Reported measurements

Experiments find that PaO (cubic, Fm-3m, Z = 4) has a cell volume of 122 Å³.
Experiments find that ZnP2H18C4N2O9 (P-1, Z = 2, 295 K, diffraction) has a cell volume of 641 Å³.
Experiments find that EuSe (NaCl type, Fm-3m, Z = 4, 298 K) has a cell volume of 237 Å³.
Experiment gives C4H9F3O3PS (R-3m, hexagonal axes, Z = 6, 213 K, diffraction) a cell volume of 1320 Å³.